Simulation summary

Q: What does r²SCAN with HSE06 band edges give for a vacancy on the N sublattice in BaSi7N10 (Pc) (2a (0.22, 0.16, 0.34)) (remark: further charges may be stable)?
A: The number of unpaired electrons in the -3 charge state is 0.00.

Q: What does DFT (r2SCAN) give for Heusler ScCo2Ga?
A: The average vacancy-set energy is 0.61 eV.

Task: estimate the PET-OMAD-S+D3(BJ) (machine-learned potential) result for SnHfSi2O8 (P2/m).
Answer: volume 9.9 A^3/atom

Task: estimate the r²SCAN+rVV10 result for a-Sb54Se46 (remark: a learned potential made the glass; its conductivities tend to be high).
Answer: glass-limit thermal conductivity at room temperature from Cahill's formula 0.29 W/(m K), high-T Cahill-Watson-Pohl minimum thermal conductivity 0.29 W/(m K), longitudinal sound speed c_L 2.45 km/s and transverse sound speed c_T 1.32 km/s

Task: estimate the r²SCAN+SOC result for a neutral vanadium antisite on the Ta site (site 1 of 2) in VTa4NbC6 (P-3m1) (simulation box of 48 atoms).
Answer: electronic density of states near the Fermi level (within about 0.4 eV) 0.346 states/eV per atom

Q: What does DFT (r2SCAN) give for iron monoboride (I4_1/amd)?
A: The volume is 8.2 A^3/atom.
Experimentally, FeB (Pnma) has a volume of 8.23 Å³/atom (300 K, diffraction).

Task: estimate the DFT-PBEsol result for a sheet of SnS2 (+1% biaxial strain in its plane).
Answer: strain energy per atom 2.145 meV atom⁻¹ and mean normal membrane stress (tension positive) 0.847 N/m

Task: estimate the DFT (r2SCAN) result for LiGaAs2O7 (C2).
Answer: wavenumber of the most intense infrared band 830 cm-1, intensity of the strongest IR band 1225 km/mol, IR intensity summed over all modes 7106 km/mol and highest longitudinal-optic (LO) polar mode frequency 1013 cm-1

Q: What does hybrid DFT (HSE06) give for electrons in Cs3TbF6 (Fm-3m)?
A: The maximum PF/τ at room temperature is 2.9 ×10¹⁰ W/(m K² s), the maximum PF/τ at 600 K is 8.0 ×10¹⁰ W/(m K² s) and the maximum PF/τ at 900 K is 14 ×10¹⁰ W/(m K² s).

Q: What does hybrid DFT (HSE06) give for holes in the valence band of TlTbSe2 (R-3m)?
A: The maximum PF/τ at room temperature is 2.3 ×10¹⁰ W/(m K² s), the maximum PF/τ at 600 K is 6.5 ×10¹⁰ W/(m K² s) and the maximum PF/τ at 900 K is 12 ×10¹⁰ W/(m K² s).

Q: What does PBE0 give for N on the O site neighboring As on the Ge site in rutile germanium(IV) oxide (remark: As_Ge–N_O(+4) has rearranged away from the named sites; As_Ge–N_O(+4) may not be converged)?
A: The (4+/1+) transition level above the valence band is 0.62 eV.

Q: What does PBE+D3 give for nickel (Fm-3m)?
A: The effective isotropic shear modulus μ is 107 GPa, the E_iso is 276 GPa, the Poisson coefficient ν in the isotropic approximation is 0.290, the elastic stiffness c11 is 307 GPa, the elastic stiffness c12 is 175 GPa and the elastic stiffness c13 is 175 GPa.
Experiment gives it a shear modulus of 80 GPa, a Young's modulus of 210 GPa (fcc), a Poisson's ratio of 0.312 (fcc), a C11 of 246.5 GPa (fcc) and a C12 of 150.8 GPa (fcc).

Task: estimate the hybrid DFT (HSE06) result for the Li interstitial neighboring N on the O site in zincite (zinc monoxide) (remark: N_O–Li_i(+4) may not be converged; the host may rearrange around N_O(+3)).
Answer: binding energy E_b (> 0 is attractive) for N_O^{•••} + Li_i^{•} -> (N_O–Li_i)^{••••} -1.14 eV

Q: What does DFT (r2SCAN) give for ScTa2Ru2 (Cmcm)?
A: The Sc 3d PDOS at E_F (states/eV/Sc atom) is 0.23, the Ta 5d PDOS at E_F (states/eV/Ta atom) is 0.39 and the Ru 4d PDOS at E_F (states/eV/Ru atom) is 0.20.

Task: estimate the DFT-PBEsol result for ordered In0.25Ga0.25Al0.5N (C2/m) (at a pressure of 12 GPa).
Answer: theoretical direct gap E_g,dir 2.447 eV

Q: What does r²SCAN+rVV10 give for a La2Hf2O7 (110)/Au (111) stack (remark: this method missed its lab check)?
A: The out-of-plane static permittivity of the film's bulk crystal is 24.9 and the bulk ε_∞,zz of the film material (z along the film normal) is 4.33.

Q: What does r²SCAN+rVV10 shifted to the HSE06 gap give for K2SmBiSe4 (P2/m) (remark: 4f levels left out)?
A: The theoretical absorption onset energy minus bandgap is 0.23 eV, the threshold energy for direct absorption of 10 per micrometer is 3.20 eV, the direct optical absorption coefficient α at λ = 589 nm is 0.00 per μm and the ideal solar cell efficiency η (thickness L = 0.5 μm, direct absorption) is 8.4 %.

Task: estimate the r²SCAN+rVV10 result for ordered Rb0.625K0.375H (R-3m).
Answer: theoretical direct band gap 3.31 eV

Q: What does HSE06 + SOC give for mobile electrons in chalcopyrite copper gallium ditelluride (I-42d)?
A: The absolute Seebeck coefficient S(T = 300 K) at doping level N = 1e+18 cm⁻³ is -308 μV K⁻¹, the absolute Seebeck coefficient S(T = 300 K) at doping level N = 1e+19 cm⁻³ is -182 μV K⁻¹, the absolute Seebeck coefficient S(T = 300 K) at doping level N = 1e+20 cm⁻³ is -94 μV K⁻¹ and the absolute Seebeck coefficient S(T = 300 K) at doping level N = 1e+21 cm⁻³ is -44 μV K⁻¹.

Task: estimate the DFT (r2SCAN) result for Sr3Mg2Zn4 (C2/m).
Answer: theoretical band gap 0.00 eV

Task: estimate the hybrid DFT (HSE06) result for CaLa2Ir (R-3m).
Answer: ΔH_f -0.50 eV atom⁻¹

Q: What does r²SCAN+U shifted to the HSE06 gap give for FePO4·H2O (C2/c)?
A: The threshold energy for direct absorption of 1 per micrometer is 3.61 eV, the theoretical absorption onset energy minus bandgap is 0.18 eV, the threshold energy for direct absorption of 10 per micrometer is 3.95 eV, the direct optical absorption coefficient α at λ = 589 nm is 0.00 per μm and the ideal solar cell efficiency η (thickness L = 0.5 μm, direct absorption) is 0.9 %.

Q: What does r²SCAN with HSE06 band edges give for interstitial H in ZnSb2O6 (P42/mnm) (in the growth that favours it most)?
A: The formation energy with the Fermi level at midgap is -0.58 eV.

Task: estimate the hybrid DFT (HSE06) result for NiAs-type titanium monoarsenide (+3% shear deformation between [11-20] and [1-100]).
Answer: electronic density of states near the Fermi level (within about 0.2 eV) 0.587 states/eV per atom and Fermi velocity averaged over the Fermi surface 3.115 10⁵ m/s

Q: What does r²SCAN+rVV10 give for ordered Cd0.25Zn0.75Se (P-4m2)?
A: The energy above the ground-state hull is 10 meV atom⁻¹, the cohesive energy (E_coh) is 2.94 eV atom⁻¹ and the density ρ is 5.44 g/cc.

Q: What does DFT (r2SCAN) give for CaFe2O4-type BaDy2O4 (evaluated at temperature T = 600 K)?
A: The lattice contribution to the thermal conductivity along a within one grain of size 100 nm is 1.8 W/(m K), the intragranular κ_lat along the b axis (grain size 100 nm) is 3.7 W/(m K) and the c-axis lattice thermal conductivity of a single 100 nm grain is 1.7 W/(m K).

Q: What does HSE06 + SOC give for mobile electrons in calcium molybdenum oxide (C2/m)?
A: The absolute Seebeck coefficient S(T = 900 K) at doping level N = 1e+18 cm⁻³ is -740 μV K⁻¹, the absolute Seebeck coefficient S(T = 900 K) at doping level N = 1e+19 cm⁻³ is -542 μV K⁻¹, the absolute Seebeck coefficient S(T = 900 K) at doping level N = 1e+20 cm⁻³ is -344 μV K⁻¹ and the absolute Seebeck coefficient S(T = 900 K) at doping level N = 1e+21 cm⁻³ is -156 μV K⁻¹.

Q: What does DFT (r2SCAN) give for Na4FeU3N8 (C2/m)?
A: The nearest-neighbour bond length d(U–N) is 2.07 angstrom, the nearest-neighbour bond length d(Fe–N) is 2.10 angstrom and the nearest-neighbour bond length d(Na–N) is 2.51 angstrom.

Task: estimate the DFT (r2SCAN) result for Cr2Ni9Sb (P4/mmm).
Answer: ratio of absorption cross-section to particle volume for a small sphere suspended in water at wavelengths of 400 to 700 nm 13 μm²/μm³ and ratio of absorption cross-section to particle volume for a small sphere suspended in water at wavelengths of 700 to 1350 nm 3.3 μm²/μm³

Task: estimate the DFT (r2SCAN) result for raspite (PbWO4) (P21/c) (remark: without LO-TO splitting).
Answer: highest-frequency Γ mode without LO–TO splitting 890 cm-1
Experimentally, it has a highest zone-centre phonon of 870 cm⁻¹ (Raman spectroscopy).

Q: What does DFT (r2SCAN) give for TaMo6 (R-3)?
A: The theoretical energy gap including spin-orbit interaction is 0.00 eV.

Task: estimate the r²SCAN+rVV10 result for CuIn5S8 thiospinel.
Answer: density ρ 4.87 g/cc, signed distance to the hull of all other phases (positive above) -15 meV atom⁻¹ and cohesive energy (E_coh) 3.75 eV atom⁻¹
As measured, Cu0.5In2.5S4 (alloy, spinel, Fd-3m) has a density of 4.85 g/cm³ (X-ray density).